{"formula": "Ir7Rh2", "sg": "P-31m", "xc": "HSE", "lowest optical-branch frequency at the BZ center (negative for an imaginary mode) [cm^-1]": 102.1}
{"formula": "Cl2Cs2N2O6Pb", "sg": "I41/amd", "xc": "HSE", "clamped-ion dielectric permittivity ε(∞)": 2.93, "index of refraction (n)": 1.71, "birefringence magnitude": 0.059, "sub-gap reflectivity R": 0.069, "electronic part of the polarisability (α_el) [Å³ per formula unit]": 25.0}
{"formula": "C15H8BrNS2", "sg": "P-1", "xc": "r2SCAN+rVV10", "electron effective mass in a direction tilted 15 degrees from the a axis [m_e]": 2.3, "electron effective mass at 15° from the normal to the ac plane [m_e]": 6.1}
{"formula": "HgBeS2", "sg": "I-42d", "xc": "r²SCAN", "largest component of the Pockels tensor [pm/V]": 11.4, "maximum electro-optic figure of merit n³r [pm/V]": 209, "largest n³r divided by the dielectric constant along the field [pm/V]": 11.0}
{"formula": "Pb4SSe3", "sg": "R3m", "xc": "SCAN", "remark": "doubtful: it includes the strain energy of another functional's geometry", "heat of formation [eV atom⁻¹]": -0.4}
{"formula": "lonsdaleite-type Sn", "case": "-1.5% biaxial strain in the (0001) plane", "experiment": "unstrained Sn (I41/amd): volume = 27.05 Å³/atom (diffraction)", "xc": "vdW-DF2", "V/N [Å³ per atom]": 40}
{"formula": "Ge2STe", "sg": "R3m", "xc": "optB88-vdW", "remark": "without LO-TO splitting", "highest Γ-point phonon frequency [cm^-1]": 220}
{"formula": "AgCa2S4Sb", "sg": "Fmm2", "xc": "r2SCAN shifted to the HSE06 gap", "calculated E_onset − E_g [eV]": 0.18, "direct absorption edge (α = 10 μm⁻¹) [eV]": 2.13, "direct absorption coefficient at 589 nm [per μm]": 9.0, "ideal solar conversion efficiency of a 0.5 micron thick PV cell without phonon-assisted absorption [%]": 26.6}
{"formula": "PdRhTi2", "sg": "P4/mmm", "xc": "r²SCAN", "main component V_zz of the EFG tensor at Ti [×10²¹ V/m²]": 0.03, "main component V_zz of the EFG tensor at Rh [×10²¹ V/m²]": 3.92, "EFG asymmetry parameter η at the Rh site": 0.00, "main component V_zz of the EFG tensor at Pd [×10²¹ V/m²]": 0.36, "EFG asymmetry parameter η at the Pd site": 0.00, "magnitude of C_Q(Pd) [MHz]": 5.81}
{"formula": "Pd3Pt4V", "sg": "I4/mmm", "xc": "r²SCAN", "⟨q_Bader⟩(V) [e]": 1.44, "⟨q_Bader⟩(Pd) [e]": 0.02, "⟨q_Bader⟩(Pt) [e]": -0.37}
{"formula": "LiRbSe", "sg": "P4/nmm", "xc": "HSE", "calculated minimum vertical gap between the valence and conduction bands [eV]": 3.44, "calculated SOC-corrected band gap [eV]": 3.24, "calculated SOC-corrected minimum direct gap [eV]": 3.31}
{"formula": "MoSeTe", "sg": "P-6m2", "xc": "r2SCAN+rVV10 shifted to the HSE06 gap", "long-wavelength refractive index": 3.85, "clamped-ion dielectric permittivity ε(∞)": 14.8, "n at 589 nm": 4.43, "Δn(λ → ∞)": 0.818, "birefringence value (Δn) at λ = 589 nm": 0.750, "direct absorption edge (α = 1 μm⁻¹) [eV]": 1.49}
{"formula": "S3SnSr", "sg": "Pnma", "case": "at 300 K", "xc": "r²SCAN", "median v_g of heat-carrying phonons along the direction of lowest κ [km/s]": 1.6, "median lifetime of heat-carrying phonons along the direction of lowest thermal conductivity [ps]": 9.4}
{"formula": "F6PbTc", "sg": "C2/m", "xc": "r²SCAN", "main component V_zz of the EFG tensor at Pb [×10²¹ V/m²]": 5.17, "EFG asymmetry parameter η at the Pb site": 0.52, "main component V_zz of the EFG tensor at Tc [×10²¹ V/m²]": -0.46, "EFG asymmetry parameter η at the Tc site": 0.59, "magnitude of C_Q(Tc) [MHz]": 1.45, "highest nuclear quadrupole resonance frequency of technetium [MHz]": 0.234}
{"formula": "BY", "sg": "Cmcm", "case": "spin-orbit: if heavy", "xc": "r²SCAN", "logarithmic average phonon frequency ω_log in r2SCAN, including any spin-orbit correction [meV]": 25.1, "clean-limit London penetration depth (r2SCAN, with any spin-orbit correction) [nm]": 52, "ξ_0 (clean limit, r2SCAN + any SOC correction) [nm]": 619, "r2SCAN pairing gap variation over the Fermi surface, with spin-orbit correction if any [%]": 104, "λ⟨ω²⟩ (r2SCAN, with any SOC correction) [meV²]": 675}
{"formula": "Ba3Se7Th", "sg": "Imm2", "xc": "r2SCAN+rVV10", "energy separation between the two highest valence bands [eV]": 0.08}
{"formula": "Ra3S5Ti", "sg": "I4/mcm", "xc": "r2SCAN+rVV10", "rms vibrational amplitude of radium in the c direction at 298 K [Å]": 0.112, "root-mean-square displacement of radium perpendicular to the c axis at 298 K [Å]": 0.106, "rms vibrational amplitude of titanium in the c direction at 298 K [Å]": 0.079, "root-mean-square displacement of titanium perpendicular to the c axis at 298 K [Å]": 0.093, "rms vibrational amplitude of sulfur in the c direction at 298 K [Å]": 0.122, "root-mean-square displacement of sulfur perpendicular to the c axis at 298 K [Å]": 0.122}
{"formula": "Ag2O11Te4", "sg": "P-1", "case": "positive charge carriers (holes)", "xc": "r2SCAN + SOC", "remark": "The holes are so heavy that they may hop rather than move in bands, which the calculation assumes", "S (900 K, doping 1e+18 cm⁻³) [μV/K]": 808, "S (900 K, doping 1e+19 cm⁻³) [μV/K]": 611, "S (900 K, doping 1e+20 cm⁻³) [μV/K]": 413, "S (900 K, doping 1e+21 cm⁻³) [μV/K]": 213}
{"formula": "Cr3C2(001)/cubic La(110)", "xc": "r2SCAN+rVV10", "ideal work of separation (W_sep) [J/m²]": 3.16, "minimum distance across the interface d_min [Å]": 2.60, "Φ(film) − Φ(substrate) [eV]": 1.94}
{"formula": "YNiCu2Ga", "sg": "Imm2", "xc": "r²SCAN", "main component V_zz of the EFG tensor at Y [×10²¹ V/m²]": 6.55, "EFG asymmetry parameter η at the Y site": 0.01, "main component V_zz of the EFG tensor at Ni [×10²¹ V/m²]": -1.65, "EFG asymmetry parameter η at the Ni site": 0.95, "magnitude of C_Q(Ni) [MHz]": 6.45, "highest nuclear quadrupole resonance frequency of nickel [MHz]": 3.68}
{"formula": "Ac2Ba3N6Pu", "sg": "C2/m", "xc": "r²SCAN", "hole effective mass m_h* at 5° to the [10−1] axis [m_e]": 0.64, "hole effective mass m_h* at 4° to the [101] axis [m_e]": 0.94, "hole mass along the b-axis [m_e]": 1.2}
{"formula": "CaCuGa", "sg": "C2/m", "xc": "r²SCAN", "bandwidth of hyperbolic dispersion [eV]": 0.00, "absorptive part ε_2 of the interband dielectric function averaged from 800 to 2500 nm": 34}
{"formula": "O7Ti2V2", "sg": "P1", "xc": "r2SCAN + SOC", "μ₀M_spin [T]": 0.35}
{"formula": "Ba4Se6Zr", "sg": "R-3c", "case": "at 600 K", "xc": "r2SCAN+rVV10", "lattice thermal conductivity [W m⁻¹ K⁻¹]": 0.71, "lattice contribution to thermal conductivity in the isotopically pure limit [W m⁻¹ K⁻¹]": 0.71, "phonon thermal conductivity κ_ph in grains of size 100 nm [W m⁻¹ K⁻¹]": 0.64, "thermal diffusivity due to phonons [mm²/s]": 0.55, "C_V per unit volume [MJ/(m³ K)]": 1.30, "heat-capacity-weighted anharmonic linewidth (% of frequency)": 4.4}